Simulation summary

PBEsol, at 300 K with vibrations run on chromium aluminium carbide MAX phase finished: PBEsol volume at 300 K including vibrational effects = 10.89 Å3/atom
PBEsol, at 300 K with vibrations run on tetragonal praseodymium magnesium germanide Pr2MgGe2 in P4/mbm finished: PBEsol volume at 300 K including vibrational effects = 24.49 Å3/atom [measured: volume = 24.42 Å³/atom (diffraction)]
PBEsol, at 300 K with vibrations run on Dy3InN in Pm-3m finished: PBEsol volume at 300 K including vibrational effects = 21.63 Å3/atom [measured: volume = 21.92 Å³/atom (diffraction)]
PBEsol, at 300 K with vibrations run on cubic intermetallic Tb2RuIn in Fm-3m finished: PBEsol volume at 300 K including vibrational effects = 22.41 Å3/atom
PBEsol, at 300 K with vibrations run on Heusler Ni2ZrIn finished: PBEsol volume at 300 K including vibrational effects = 15.30 Å3/atom
PBEsol, at 300 K with vibrations run on hexagonal terbium lead carbide Tb2PbC in P63/mmc finished: PBEsol volume at 300 K including vibrational effects = 22.80 Å3/atom
PBEsol, at 300 K with vibrations run on tetragonal SmMo2Si2C in P4/mmm finished: PBEsol volume at 300 K including vibrational effects = 15.65 Å3/atom